First-principles data

- La$_2$HfN$_2$Se$_2$ in I4/mmm: HSE06 + SOC intrinsic Seebeck coefficient at 900 K with DOS scattering 8 uV/K
- 1T-IrTe$_2$: r2SCAN+rVV10 E$_{exfol}$ 47.7 meV/Å²
- Pb$_2$Ge$_7$Si$_3$ in P3m1: HISS theoretical VBM–CBM gap 0.00 eV
- Ti6O in P-31m, at 600 K: r²SCAN upper cut-off frequency enclosing 50% of the integrated spectral thermal conductivity κ(ω) 131 cm-1, upper cut-off frequency enclosing 90% of the integrated spectral thermal conductivity κ(ω) 209 cm-1
- YbCo$_2$Si$_2$ in I4/mmm: r²SCAN abs(m$_{spin}$) on Yb (SOC) 0.23 μB, total spin mag. moment incl. SO coupling 0.26 μB per formula unit
- BaMn$_2$CmO$_6$ in P4/mmm: r2SCAN+U largest site-resolved magnetic moment 6.64 μB, magnetization 0.00 T, magnitude of the spin polarisation of the Fermi-level density of states 100 %, magnetic energy difference ΔE = E$_{other}$ − E$_{FM}$ (lowest-energy other order) -5 meV per magnetic atom
- MgNi$_3$Sc$_4$ in Im$\bar{3}$m: PET-OMAD-S (machine-learned potential) speed of sound (shear waves, polycrystal) 3.118 km s⁻¹, elastic Debye temperature θ$_D$ 405.8 K
- La$_6$TiGe$_2$S$_{14}$(10$\bar{1}$0) surface in P3, outermost layer S, subsurface S and La, from the bulk band edges: r²SCAN VBM depth below vacuum 4.37 eV
- Sr2AgZn in P21/m: r²SCAN absorption cross section per particle volume (C$_{abs}$/V) for a small sphere immersed in water, 400 to 700 nm 44 μm²/μm³, absorption cross section per particle volume (C$_{abs}$/V) for a small sphere immersed in water, 700 to 1350 nm 5.4 μm²/μm³
- CePt2Zn3 in P6/mmm: TASK net magnetization 0.17 Bohr magnetons per atom
- C24H28B2N16O2Sr in P-1: r2SCAN+rVV10 theoretical lowest direct bandgap 4.65 eV
- SnI2 in C2/m, holes: r2SCAN + SOC absolute Seebeck coefficient S(T = 300 K) at doping level N = 1e+18 cm⁻³ 510 uV/K, absolute Seebeck coefficient S(T = 300 K) at doping level N = 1e+19 cm⁻³ 316 uV/K, absolute Seebeck coefficient S(T = 300 K) at doping level N = 1e+20 cm⁻³ 149 uV/K, absolute Seebeck coefficient S(T = 300 K) at doping level N = 1e+21 cm⁻³ 53 uV/K
- In2Te3 in C2/m, no spin: r2SCAN+rVV10 volume 36.5 A^3/atom; vs lab value: In2Te3 (F-43m): volume = 35.18 Å³/atom (diffraction)
- BaSrNF(11$\bar{2}$0) surface in R3m, outermost layer BaSrNF, subsurface BaSrNF, from the bulk band edges: r²SCAN conduction band minimum below the vacuum level -0.07 eV
- Mn$_3$Ni$_2$Si in Fd$\bar{3}$m: r²SCAN normalized volume derivative of the magnetic moment, (V/M)(dM/dV) 0.62, bulk modulus B 135 GPa
- Cd$_2$SnO$_4$ in C2/m: SevenNet-l3i5+D3(BJ) (machine-learned potential) E$_f$ -1.33 eV per atom